DFT results

compound & space group & case & method & remark & result & experiment \\
\hline
tetragonal Cs2SnI2Br4 & I4/mmm & - & HSE06 & - & calculated direct band gap 1.55 eV; calculated Eg^SOC 1.35 eV; calculated minimum direct band gap with spin-orbit coupling 1.35 eV & Cs2SnI2Br4 (alloy, Fm-3m): optical gap 1.63 eV (film, UV-vis-NIR absorption edge) \\
NbNi2In & Fm-3m & - & SOGGA & - & calculated band gap 0.00 eV & - \\
Nb2O5 & Pbam & - & r²SCAN & doubtful & average nearest-neighbor distance 1.848 Å; unit-cell parameter a 5.564 Å; unit-cell parameter b 12.18 Å & - \\
Zr2Ag2Al & Cmmm & - & r²SCAN & - & g(EF) 0.53 per eV per atom & - \\
orthorhombic Pd2Ge3 & Pnma & - & r²SCAN & - & imaginary part of the interband dielectric function at 0.5 eV 61; imaginary part of the interband dielectric function at 0.75 eV 48; imaginary part of the interband dielectric function at 1 eV 46; imaginary part of the interband dielectric function at 1.25 eV 38; imaginary part of the interband dielectric function at 1.5 eV 35; imaginary part of the interband dielectric function at 2 eV 28 & - \\
monoclinic KBiO2 & C2/c & - & r²SCAN & - & C46 1.8 GPa & - \\
amorphous B65Y27Al8 oxide & - & - & r²SCAN & a learned potential made the glass & dielectric constant κ (static) 8.01 & - \\
Al2IrO6 & P42/mnm & - & r²SCAN & - & largest atom-resolved magnetic moment 0.34 μB; net magnetization 0.00 T; energy gain of the FM state over the most stable alternative spin configuration -13 meV per magnetic atom & - \\
cubic EuIrP & P2_13 & - & r²SCAN & without LO-TO splitting & top zone-centre optical mode 424 cm-1 & - \\
α-tin(II) oxide & P4/nmm & (F_O + Y_Sn) complex & r²SCAN & F_O–Y_Sn(+2) has rearranged away from the named sites & association energy (positive = bound) for (F_O–Y_Sn)²⁺ formed from F_O⁺ + Y_Sn⁺ 0.11 eV & - \\
β-trisilicon tetranitride & P6_3/m & (P_Si + O_i) complex & HSE06 & the host may rearrange around P_Si–O_i(-3) & defect magnetic moment μ in the q = -3 state 0 μB & - \\
tetragonal Mg2Pd8Zn & P4/mmm & - & r²SCAN & - & Bader partial charge averaged over Mg sites 1.62 e; Bader partial charge averaged over Pd sites -0.46 e; Bader partial charge averaged over Zn sites 0.48 e & - \\
hexagonal SrGaAsO & P6_3mc & - & r²SCAN & - & εs 12.3 & - \\
monoclinic Bi2WO4(TeO3)2 & C2/c & V_O, 8f site at (0.0, 0.1, 0.9), most favorable growth conditions for the defect & r²SCAN+rVV10 with HSE06 band edges & - & E_f(q = +2, EF = E_VBM) -2.64 eV; E_f(q = +1, EF = E_VBM) -0.39 eV; E_f(q = 0, EF = E_VBM) 1.42 eV; E_f(q = -1, EF = E_VBM) 6.10 eV; E_f(q = -2, EF = E_VBM) 9.44 eV & - \\
RbLaCr2O8 & P4/nnc & - & r²SCAN & - & ΔE(VB1–VB2) 0.00 eV & - \\
tetragonal ZrAlSe & P4/nmm & at the lattice parameters of ZrGaSe & r²SCAN & - & lowest optical phonon frequency at Γ (imaginary shown as negative) 100.7 cm-1 & - \\
SnCSi & Imm2 & - & HSE12s & - & average DOS within approximately ±0.2 eV of the Fermi level 0.151 states/eV per atom & - \\
BaZn2(AsO4)2 & P21/c & - & r²SCAN with spin–orbit coupling & - & valence-band spin splitting 0.00 meV; linear spin-splitting coefficient for holes 0.00 eV Å; spin splitting ΔCB 0.00 meV; CB spin-splitting coefficient α 0.00 eV Å & - \\
tetragonal Ta3Zn & P4/mmm & - & r²SCAN & - & real permittivity ε′ at 633 nm -3.9; imaginary part of the dielectric function at 633 nm 25 & - \\
orthorhombic Ac2AlN3 & Cmce & - & r²SCAN & - & E_hull 0.0 meV/atom; E_coh 5.61 eV atom⁻¹; density 8.54 g/cm3; DFT+SOC formation energy -1.442 eV atom⁻¹ & - \\
cubic ZrTiMoCu & F-43m & - & r²SCAN & - & lightness (L*) 80; CIELAB a* 5; b* (CIELAB color) 2; CIE 1976 a,b chroma 6 & - \\
In2AlNSb2 & P3m1 & - & HSE06 & - & mean atomic volume 25.8 A^3/atom & - \\
monoclinic VW2Mo2 & C2/m & (11-1)-oriented surface & r²SCAN & - & surface energy per unit area 3.64 J/m2 & - \\
baddeleyite (zirconium(IV) oxide) & - & C_O, 4e site, x = 0.05, y = 0.76, z = 0.02, in the growth limit that most favours the defect & r²SCAN with HSE06 band edges & - & E_f(q = +4, EF = E_VBM) -6.20 eV; E_f(q = +3, EF = E_VBM) -3.86 eV; E_f(q = +1, EF = E_VBM) 1.65 eV; E_f(q = 0, EF = E_VBM) 4.46 eV; E_f(q = -1, EF = E_VBM) 7.24 eV; E_f(q = -2, EF = E_VBM) 10.07 eV & - \\